Simulation summary

We ran PET-OMAD-S+D3(BJ) (machine-learned potential) on C$_{18}$H$_{10}$Cl$_2$N$_2$O$_4$ (P2$_1$/c) and found that its V/N is 10 Å^3/atom. In experiments on it, the volume is 10.73 Å³/atom (305 K, diffraction).
We ran optB86b-vdW on silver bismuth tungsten oxide (Ag$_2$Bi$_2$WO$_7$) (Cc) and found that its V/N is 15 Å^3/atom.
When La5B4N9 (Pbcm) is calculated with r2SCAN meta-GGA, the V/N is 13 Å^3/atom.
We ran r2SCAN meta-GGA on C14 Laves phase Na$_2$Ba and found that its V/N is 47 Å^3/atom. When Na2Ba (P63/mmc) is measured, the volume is 47.33 Å³/atom (diffraction).
We ran SevenNet-0 (machine-learned potential) on ordered Ti$_{0.75}$Hf$_{0.25}$Mn (Fmmm) and found that its V/N is 14 Å^3/atom.
We ran HSE06 hybrid DFT on the V-W-Pd compound VWPd (P4/nmm) and found that its V/N is 15 Å^3/atom.
When lead strontium titanium oxide (PbSrTi$_2$O$_6$) (P4/mmm) is calculated with SevenNet-0 (machine-learned potential), the V/N is 12 Å^3/atom.
When the Ti-Mo-Ir compound Ti$_3$MoIr$_2$ (Cmmm) (biaxially strained by +0.5% in the (001) plane) is calculated with OFR2, the V/N is 15 Å^3/atom.
We ran HISS on the Ir-Ni-Cu compound IrNi$_3$Cu$_4$ (Cmm2) (remark: doubtful) and found that its V/N is 12 Å^3/atom.
When La8Ge3PTe4 (R-3m) is calculated with r2SCAN+rVV10, the V/N is 32 Å^3/atom.
When Fe3B2 (P4/mbm) is calculated with r2SCAN meta-GGA, the V/N is 9 Å^3/atom.
We ran r2SCAN meta-GGA on 2H-YCuO$_2$ (at a pressure of 5 GPa) and found that its V/N is 15 Å^3/atom.
We ran r2SCAN meta-GGA on calcium palladium antimonide (CaPd$_3$Sb) (Imma) and found that its V/N is 20 Å^3/atom.
We ran DFT-LDA on C$_8$H$_6$CrO$_4$ (P-1) and found that its V/N is 10 Å^3/atom. In experiments on C8H6CrO4 (P-1), the volume is 11.65 Å³/atom (137 K, diffraction).
When Y3Co8Al (R3m) is calculated with r2SCAN meta-GGA, the V/N is 15 Å^3/atom.
When antimonic oxide (Pbam) is calculated with r2SCAN meta-GGA, the V/N is 12 Å^3/atom. In the lab, Sb2O5 (C2/c) shows a volume of 11.37 Å³/atom (diffraction).
We ran r2SCAN meta-GGA on the Ni-Zn compound Ni$_{13}$Zn$_3$ (Amm2) and found that its V/N is 11 Å^3/atom.
When dihafnium nitride (P-3m1) is calculated with OFR2, the V/N is 15 Å^3/atom.
We ran r2SCAN meta-GGA on Nb2RuIr3 (Cmmm) and found that its V/N is 15 Å^3/atom.
When MgAl2SiP4 (Pmc21) is calculated with r2SCAN meta-GGA, the V/N is 21 Å^3/atom.
When the Sc-Zr-Pd compound ScZr$_2$Pd$_2$ (P4/mbm) is calculated with r2SCAN meta-GGA, the V/N is 20 Å^3/atom.
We ran PET-MAD-S 1.6 (machine-learned potential) on Cd$_2$Ge$_2$Sb$_3$P (C2) and found that its V/N is 29 Å^3/atom.
When the Fe-Co-In compound FeCoIn (I4mm) is calculated with MACE-MPA-0 (machine-learned potential), the V/N is 15 Å^3/atom.
We ran r2SCAN+rVV10 on gold tin telluride (Au$_3$Sn$_2$Te$_2$) (C2/m) and found that its V/N is 25 Å^3/atom.